Computed values

* defect chalcopyrite CdIn2Te4: HSE06 lattice constant a 6.374 Å, lattice constant c 12.549 Å [measured: a = 6.205, c = 12.401 Å (X-ray diffraction)]